Formula & Space group & Case & expt. & Theory & Remark & Result \\
\hline
Cu2CdGeTe4 & I-42m & +4.5% shear strain between [110] and [001] & - & CAM-B3LYP & - & computed smallest direct gap 2.811 eV \\
monoclinic BiCa$_2$F (001) & P2$_1$/c, #14 & thickness t = 13.8 Å & - & HSE06 & - & computed smallest direct gap 1.530 eV \\
PbLaAgSeTe2 & Cmcm & - & - & HSE06 & - & computed smallest direct gap 1.810 eV \\
monoclinic YLa$_7$O$_{12}$ & Pm, #6 & 6 GPa & - & WC & - & computed smallest direct gap 2.545 eV \\
orthorhombic B$_2$NP & Pmn2$_1$, #31 & 3 GPa & - & PBE0 & - & computed smallest direct gap 2.380 eV \\
C6H4ClAs3 & P-1 & - & - & HISS & - & computed smallest direct gap 1.613 eV \\
trigonal Cs$_6$Te$_2$SeS & P3, #143 & in the unit cell of Fr$_6$Te$_2$SeS & - & DD-PBE0 & - & computed smallest direct gap 3.667 eV \\
Sc2S2Se & Immm & - & - & HSE06 & - & computed smallest direct gap 2.620 eV; directional harmonic mean hole mass ⟨1/m$_h$*⟩⁻¹ 0.340 m_0 \\
Cd3HgS4 & Amm2 & -0.75% biaxial strain in the (010) plane & - & r2SCAN & - & computed smallest direct gap 1.146 eV \\
α-AlAgO$_2$ & - & ε_[1$\bar{1}$00] = -1.6%, uniaxial & - & HSE06 & - & computed smallest direct gap 4.160 eV; strain energy E$_s$ 2.627 meV atom⁻¹; axial stress under uniaxial loading (tensile positive) -4.652 GPa \\
wurtzite-stannite SnZnCu$_2$S$_4$ & - & (010)-plane biaxial strain: +2.4% & - & M06-HF & - & computed smallest direct gap 7.114 eV \\
monoclinic Ga$_4$CdO$_7$ & C2/c, #15 & - & - & B3PW91 & - & computed smallest direct gap 4.014 eV \\
orthorhombic Al$_5$PAs$_3$Sb & Imm2, #44 & - & - & HSE12s+SOC & - & computed smallest direct gap 1.567 eV; directional harmonic mean hole mass ⟨1/m$_h$*⟩⁻¹ 0.285 m_0 \\
orthorhombic ScSF & Pmmn, #59 & - & - & DSH & - & computed smallest direct gap 4.376 eV \\
ScInSe3 & P21/m & - & - & HSE06 & - & computed smallest direct gap 1.992 eV; directional harmonic mean hole mass ⟨1/m$_h$*⟩⁻¹ 0.400 m_0 \\
monoclinic GaSi$_3$C$_3$N & Pm, #6 & - & - & B3PW91 & - & computed smallest direct gap 4.671 eV \\
rhombohedral Al$_2$Ga$_2$Sc$_3$N$_7$ & R3m, #160 & - & - & r²SCANh+SOC & - & computed smallest direct gap 2.402 eV \\
trigonal LuLaO$_3$ & P3m1, #156 & - & LuLaO3 (Pnma): optical gap 5.6 eV (at an unstated temperature, on a single crystal) & AM05 & - & computed smallest direct gap 4.362 eV \\
monoclinic AuRbI$_4$O$_{12}$ & C2, #5 & - & band gap 2.5 eV & PBEsol+D3(BJ) & - & computed smallest direct gap 2.371 eV \\
tetragonal MoTa$_2$Si$_2$ (100) & P4/mbm, #127 & thickness t = 6.5 Å & - & PBEsol & doubtful: the gap is so narrow that the bands may be crossed or inverted & computed smallest direct gap 0.308 eV \\
orthorhombic Cl & Cmce, #64 & 3 GPa & - & DD-PBE0 & - & computed smallest direct gap 4.923 eV \\
tetragonal VCu$_2$AuSe$_4$ & P$\bar{4}$2m, #111 & - & - & PBEsol & - & computed smallest direct gap 0.970 eV \\
tetragonal Mg$_5$SSe$_4$ & I4/mmm, #139 & (001)-plane biaxial strain: -1.5% & - & BEEF-vdW & - & computed smallest direct gap 2.337 eV \\
rhombohedral ZrSi$_3$Ge$_4$ & R3m, #160 & - & - & rSCAN & - & computed smallest direct gap 0.737 eV \\
HfTiMo2O10 & P-1 & +0.8% uniaxial strain along [001] & - & HSE06 & - & computed smallest direct gap 3.881 eV; directional harmonic mean hole mass ⟨1/m$_h$*⟩⁻¹ 0.661 m_0; strain energy E$_s$ 0.708 meV atom⁻¹; axial stress under uniaxial loading (tensile positive) 1.777 GPa \\
monoclinic NbAlO$_4$ & - & ε_[010] = +1.5%, uniaxial & - & PBE0+SOC & - & computed smallest direct gap 6.077 eV \\
cubic Rb$_4$ClBr$_3$ & Pm$\bar{3}$m, #221 & ε_[110] = -2.4%, uniaxial & - & HSE06 & - & computed smallest direct gap 5.508 eV; strain energy E$_s$ 1.069 meV atom⁻¹; axial stress under uniaxial loading (tensile positive) -0.344 GPa \\
Cd3Zn5S5Se3 & P3m1 & on the lattice of Mg3Zn5S5Se3 & - & HSE06 & - & computed smallest direct gap 2.276 eV \\
AgCdGaTe3 & Cm & (010) surface, 4.4 Å film & - & HISS+SOC & - & computed smallest direct gap 2.752 eV \\
rhombohedral In$_2$Bi$_2$Se$_3$Te$_3$ & R3m, #160 & - & - & rev-vdW-DF2 & - & computed smallest direct gap 0.648 eV \\
monoclinic Au$_2$N$_2$C$_2$SO & Pm, #6 & (001) plane strained biaxially by +3%, remaining dimensions unchanged & - & PBEsol+D3(BJ) & - & computed smallest direct gap 2.167 eV \\
monoclinic Cd$_6$S$_2$Se$_3$Te & Cm, #8 & - & - & GW (G0W0 from r²SCAN) & - & computed smallest direct gap 1.299 eV \\